Computed values

zirconium tungstate [P-1] | r²SCAN+rVV10 | mean atomic volume: 12.7 Å³ per atom [measured: ZrW2O8 (P213): volume = 17.44 Å³/atom (diffraction)]
URbBS₄ [P2₁/m] | r2SCAN | effective hole mass parallel to b: 3.8 mₑ | hole mass mh at 11 degrees from [10−1]: 38 mₑ
OsNaF₆ [R-3] | r²SCANh | theoretical VBM–CBM gap: 3.16 eV
corundum-type In2O3 [R-3c], N on O's site | r²SCAN with HSE06 band edges | zero-phonon line for hole capture in charge state -1: 2.25 eV | lattice relaxation energy for hole capture by the -1 charge state: 0.77 eV | mean energy of the phonons coupled to hole capture by a centre of charge -1: 45 meV | Huang–Rhys factor (lower bound) for hole capture in the -1 charge state: 17.2 | classical nonradiative hole-trapping barrier (defect charge -1 before capture): 0.72 eV | emission peak energy for radiative hole capture in charge state -1: 1.49 eV
TiN(001) on N-ended Ta2N(11−21) (ε-Fe2N structure) | r²SCAN+rVV10 | W_sep: 1.80 J m-2 | Wad (capped at 2γ_metal): 1.80 J m-2 | contact angle: 89.3 deg | interfacial distance: 1.76 Å
iridium monoboride [Cmcm], neutral V(B) defect, B-rich | r2SCAN | ΔEf: 0.84 eV
Zn₄Ir [I4/m] | r2SCAN | plasma frequency ωp: 5.14 eV | rms band velocity at the Fermi level: 6.71 ×10⁵ m/s | ρλ: 12.9 ×10⁻¹⁶ Ω m² | min. plasma freq.: 4.86 eV | ωp,max: 5.66 eV | ρλ along the most favorable axis: 11.7 ×10⁻¹⁶ Ω m²
half-Heusler IrTaGe | r2SCAN | cell parameter a: 5.984 Å | crystallographic density Dx: 13.82 g/cm3 | nearest-neighbor distance averaged over all atoms: 2.591 Å [measured: a = 5.965 Å (powder X-ray diffraction)]
Fe₂MoB₂ [P4/mbm] | r2SCAN | modulus of elasticity in shear: 161 GPa | Young's modulus: 398 GPa
VCrGa₂O₆ [R3] | r²SCAN+U (remark: without LO-TO splitting) | maximum zone-center phonon frequency (no LO-TO splitting): 680 cm-1
Pb₅S₂I₆ [C2/m], 2D slab, 2 layers | r²SCAN+rVV10 | cleavage energy Ecl: 0.40 J m-2
Y₃Ca₃As₂PS₃ [Cm] | PET-MAD-S 1.6 (machine-learned potential) | mean atomic volume: 24.1 Å³ per atom